Simulation summary

1. NiP<sub>2</sub>Se<sub>6</sub> [C2], p-type conduction: HSE06+SOC thermopower at 300 K for a doping level of 1e+18 cm⁻³ 440 μV K⁻¹, thermopower at 300 K for a doping level of 1e+19 cm⁻³ 250 μV K⁻¹, thermopower at 300 K for a doping level of 1e+20 cm⁻³ 103 μV K⁻¹, thermopower at 300 K for a doping level of 1e+21 cm⁻³ 60 μV K⁻¹
2. Ag<sub>4</sub>Au<sub>4</sub>Sb [I4/mmm]: r²SCAN absorption cross section per unit volume of a small sphere in water from 400 to 700 nm 21 μm²/μm³, absorption cross section per unit volume of a small sphere in water from 700 to 1350 nm 3.4 μm²/μm³
3. Co2Cu [P-3m1]: r²SCAN unscreened intraband plasma energy 7.12 eV, minimum unscreened ħω_p over polarizations 6.88 eV, energy of the lowest plasmon mode 11.41 eV, −Re(ε)/Im(ε) at a wavelength of 633 nm 0.64, solar absorptance α<sub>s</sub> (opaque) 30 %, VLT (10 nm film) 23 %
4. La<sub>2</sub>MgO<sub>4</sub> (011) [Pbcm]: r²SCAN γ<sub>surf</sub> 1.06 J m⁻²
5. ordered MnAs<sub>2.5</sub>P<sub>1.5</sub> [P1]: r2SCANh theoretical bandgap 1.04 eV
6. Sc<sub>8</sub>CO<sub>4</sub>N<sub>3</sub> [R-3m]: r²SCAN Fermi-level DOS projected onto Sc 3d orbitals (per eV per Sc atom) 0.43, Fermi-level DOS projected onto C 2p orbitals (per eV per C atom) 0.056, Fermi-level DOS projected onto O 2p orbitals (per eV per O atom) 0.050, Fermi-level DOS projected onto N 2p orbitals (per eV per N atom) 0.042
7. Ti<sub>3</sub>C<sub>2</sub>N [I4/mmm]: PBEsol lowest q = 0 optical phonon frequency ν<sub>opt</sub> (minus sign if imaginary) 258.2 cm-1, e-ph resistivity at 300 K (I ∥ ab) 14.38 uOhm cm, c-axis resistivity due to electron-phonon scattering at 300 K 12.97 uOhm cm, electron-phonon interaction constant lambda 0.382, electron mean free path λ (300 K) 8.993 nm
8. CdSnSeTe, sheet, -1% biaxial strain in its plane: PBEsol (remark: doubtful: the gap is so narrow that the bands may be crossed or inverted) theoretical min. direct gap 0.153 eV
9. amorphous Sn54Zn37In9 oxide: r²SCAN (remark: a learned potential made the glass) total dielectric constant (electronic + ionic) 14.731
10. HgC<sub>2</sub>NH<sub>2</sub>I<sub>2</sub> [P-1]: r2SCAN+rVV10 V/N 21.4 A^3/atom; vs measured: volume 21.60 Å³/atom (100 K, diffraction)
11. GdIr<sub>3</sub>B<sub>2</sub> [P6/mmm]: r²SCAN average interband ε₂ between 800 and 2500 nm 17
12. SnSSe [I2<sub>1</sub>2<sub>1</sub>2<sub>1</sub>]: GLLB-SC harmonic mean of the directional hole effective masses 0.685 m_0